Computed values

ordered GaSb0.125As0.875 (space group F-43m, cubic) by r²SCAN => E_f -0.4 eV atom⁻¹
C6H12CuN2O8 (space group P-1, triclinic) by vdW-DF-cx (remark: doubtful: it includes the strain energy of another functional's geometry) => E_f -0.6 eV atom⁻¹
In3SnGeSbAs2 (space group R3m, rhombohedral) by r²SCAN => E_f -0.2 eV atom⁻¹
BaMg2AuSi (barium magnesium gold silicide) (space group I4mm, tetragonal) by r²SCAN => E_f -0.5 eV atom⁻¹
CsBrF2 (space group P63/mmc, hexagonal) by PBEsol => E_f -1.9 eV atom⁻¹
BaAl2Te4 (barium aluminum telluride) (space group Cccm, orthorhombic) by r²SCAN => E_f -1.1 eV atom⁻¹
Ba2Sr2Y2Cu6O13 (space group Fmm2) by r²SCAN => E_f -2.1 eV atom⁻¹
TaWC2 (tantalum tungsten carbide) (space group P-6m2, hexagonal) by r²SCAN => E_f -0.2 eV atom⁻¹
Cs2VS3 (cesium vanadium sulfide) (space group Cmcm, orthorhombic) by r²SCAN+rVV10 => E_f -1.4 eV atom⁻¹
Ba-Au-Zn compound BaAu2Zn2 (space group P4/nmm, tetragonal) by r²SCAN => E_f -0.5 eV atom⁻¹
Y-Al compound YAl8 (space group I4/mmm, tetragonal) by r²SCAN => E_f -0.1 eV atom⁻¹
ScSbSe3 (space group R3m, rhombohedral) by r²SCAN+rVV10 => E_f -1.1 eV atom⁻¹
Nd-Mn-Sn compound NdMn6Sn6 (space group Immm, orthorhombic) by r²SCAN => E_f -0.2 eV atom⁻¹
B2 lanthanum antimonide by RPA@r²SCAN => E_f -1.0 eV atom⁻¹ [experiment: LaSb (NaCl type, Fm-3m): formation enthalpy -70.8 kcal/mol]
Lu4Si3GeO14 (space group R-3m, rhombohedral) by r²SCAN => E_f -3.3 eV atom⁻¹
AlB3P4 (space group R3m, rhombohedral) by RPA@r²SCAN => E_f -0.4 eV atom⁻¹
MgSc2F8 (space group C2/m) by r²SCAN => E_f -4.1 eV atom⁻¹
CsAgB2Br8 (space group P-3, trigonal) by r²SCAN+rVV10 => E_f -0.8 eV atom⁻¹
Zr(S0.936O0.064)2 (space group P-3m1, trigonal), random mixed crystal by r²SCAN+rVV10 => E_f -1.9 eV atom⁻¹
MgCdZnWO6 (space group R3, rhombohedral) by r²SCAN+D3(BJ)-ATM => E_f -2.1 eV atom⁻¹
Ga6Se (gallium selenide) (space group P21/c, monoclinic) by r²SCAN => E_f -0.1 eV atom⁻¹
CaSrSc4O8 (calcium strontium scandium oxide) (space group P-31m, trigonal) by HSE06 => E_f -3.2 eV atom⁻¹
Cu-Ag-Au compound CuAgAu (space group P21/m, monoclinic) by r²SCAN => E_f 0.0 eV atom⁻¹
thallium selenate (space group Pnma, orthorhombic) by r²SCAN => E_f -0.9 eV atom⁻¹ [experiment: formation enthalpy -635.8 kJ/mol, or -0.9414 eV/atom (298.15 K, solubility measurements)]
Y-Au-Cu compound YAuCu (space group I4mm, tetragonal) by PBEsol => E_f -0.5 eV atom⁻¹
ordered Hf0.5Zr0.5Ag (space group P4mm, tetragonal) by r²SCAN => E_f -0.1 eV atom⁻¹
ordered W0.5Mo0.5C (space group Pmm2, orthorhombic) by HSE06 => E_f -0.2 eV atom⁻¹
CmCl5 (space group P-1) by r²SCAN+rVV10 => E_f -1.7 eV atom⁻¹
CsBa2PCl2 (space group P63/mmc, hexagonal) by r²SCAN+rVV10 => E_f -2.1 eV atom⁻¹
Sc-Rh-Ag compound Sc6RhAg (space group I4/mmm, tetragonal) by r²SCAN => E_f -0.3 eV atom⁻¹
Ag-Cu-Al compound AgCu3Al2 (space group Cmmm, orthorhombic) by r²SCAN+rVV10 => E_f -0.1 eV atom⁻¹
FeSi-type rhodium germanide by MACE-MPA-0 (machine-learned potential) => E_f -0.5 eV atom⁻¹ [experiment: RhGe (Pnma): formation enthalpy -110 kJ/mol, or -0.59 eV per atom (by direct synthesis calorimetry)]